Band gap: calculated and measured

### Sm2S3 (Pnma)
| source | value | notes |
|---|---|---|
| DFT-PBEsol | 0.00 eV | calculated |
| DFT (LDA) | 0.00 eV | calculated |
| experiment | 1.71 eV | orthorhombic |

### wurtzite-derived MnGeN2
| source | value | notes |
|---|---|---|
| DFT-PBEsol | 0.93 eV | calculated |
| DFT-r2SCAN | 1.63 eV | calculated |
| DFT-HSE06 | 2.81 eV | calculated |
| r2SCANh | 2.58 eV | calculated |
| r2SCAN+rVV10 | 1.61 eV | calculated |
| experiment | 2.5 eV | powder, diffuse reflectance |

### TlSe-type InTe
| source | value | notes |
|---|---|---|
| DFT-HSE06 | 0.33 eV | calculated |
| LDA (VWN) | 0.00 eV | calculated |
| revTPSS | 0.00 eV | calculated |
| MS0 | 0.00 eV | calculated |
| mBJ | 0.23 eV | calculated |
| rev-vdW-DF2 | 0.00 eV | calculated |
| DFT-r2SCAN | 0.19 eV | calculated |
| DFT (LDA) | 0.00 eV | calculated |
| experiment | 0.4 eV | tetragonal TlSe-type, 77 K, scanning tunnelling spectroscopy |
| experiment | 0.22 eV | polycrystal, optical absorption |

### antiperovskite Ni3CdC
| source | value | notes |
|---|---|---|
| TPSS | 0.00 eV | calculated |
| AM05 | 0.00 eV | calculated |
| DFT-PBE | 0.00 eV | calculated |
| optB88-vdW | 0.00 eV | calculated |
| DFT-r2SCAN | 0.00 eV | calculated |
| DFT (LDA) | 0.00 eV | calculated |
| DFT-PBEsol | 0.00 eV | calculated |
| WC | 0.00 eV | calculated |
| experiment | 0 eV | cubic anti-perovskite, a metal, no gap |

### AuBe5-type ZrNi5
| source | value | notes |
|---|---|---|
| rMS-RPBEl | 0.00 eV | calculated |
| DFT-PBEsol | 0.00 eV | calculated |
| PBEsol+SOC | 0.00 eV | calculated |
| PW91 | 0.00 eV | calculated |
| DFT-r2SCAN | 0.00 eV | calculated |
| DFT (LDA) | 0.00 eV | calculated |
| DFT-HSE06 | 0.00 eV | calculated |
| DFT-PBE | 0.00 eV | calculated |
| experiment | 0 eV | AuBe5 type, a metal, no gap |

### pyrochlore AgSbO3
| source | value | notes |
|---|---|---|
| DFT-PBEsol | 0.19 eV | calculated |
| HLE17, on the r2SCAN structure | 0.95 eV | calculated |
| DFT (LDA) | 0.26 eV | calculated |
| PBE0 | 2.88 eV | calculated |
| GW (G0W0@HSE06) | 3.05 eV | calculated |
| DFT-PBE | 0.10 eV | calculated |
| r2SCAN+rVV10, corrected for spin-orbit coupling | 0.82 eV | calculated |
| DFT-HSE06 | 2.11 eV | calculated |
| experiment | 2.3 eV | powder, spectroscopic ellipsometry |

### AgMo6S8 (R-3)
| source | value | notes |
|---|---|---|
| DFT-r2SCAN | 0.00 eV | calculated |
| DFT (LDA) | 0.00 eV | calculated |
| LDA (VWN) | 0.00 eV | calculated |
| AM05 | 0.00 eV | calculated |
| DFT-PBE | 0.00 eV | calculated |
| MS2 | 0.00 eV | calculated |
| GFN1-xTB (tight binding) | 0.00 eV | calculated |
| r2SCAN+rVV10 | 0.00 eV | calculated |
| experiment | 0 eV | Chevrel, a metal, no gap |

### UGa2 (P6/mmm)
| source | value | notes |
|---|---|---|
| PBEsol+SOC | 0.00 eV | calculated |
| DFT-PBE | 0.00 eV | calculated |
| DFT-r2SCAN | 0.00 eV | calculated |
| BEEF-vdW | 0.00 eV | calculated |
| DFT-PBEsol | 0.00 eV | calculated |
| DFT (LDA) | 0.00 eV | calculated |
| experiment | 0 eV | a metal, no gap |

### half-Heusler TmPdSb
| source | value | notes |
|---|---|---|
| PBEsol+SOC | 0.00 eV | calculated |
| DFT-r2SCAN | 0.00 eV | calculated |
| DFT-PBEsol | 0.00 eV | calculated |
| DFT (LDA) | 0.00 eV | calculated |
| experiment | 0.09 eV | single crystal, Arrhenius fit of resistivity |

### MoAs2 (C2/m)
| source | value | notes |
|---|---|---|
| LAK | 0.00 eV | calculated |
| DFT-PBE | 0.00 eV | calculated |
| HISS | 0.00 eV | calculated |
| DFT-r2SCAN | 0.00 eV | calculated |
| optB88-vdW | 0.00 eV | calculated |
| DFT (LDA) | 0.00 eV | calculated |
| WC | 0.00 eV | calculated |
| MGGAC | 0.00 eV | calculated |
| experiment | 0 eV | a metal, no gap |

### shortite Na2Ca2(CO3)3
| source | value | notes |
|---|---|---|
| r2SCAN+rVV10 | 5.32 eV | calculated |
| DFT-PBE | 4.80 eV | calculated |
| DFT-r2SCAN | 5.44 eV | calculated |
| G0W0@r2SCAN | 8.22 eV | calculated |
| PBE0 | 7.35 eV | calculated |
| DD-r2SCANH | 9.13 eV | calculated |
| DFT-HSE06 | 6.66 eV | calculated |
| an optimally tuned hybrid | 8.83 eV | calculated |
| experiment | 6.05 eV | optical gap, powder, UV cutoff edge in diffuse reflectance |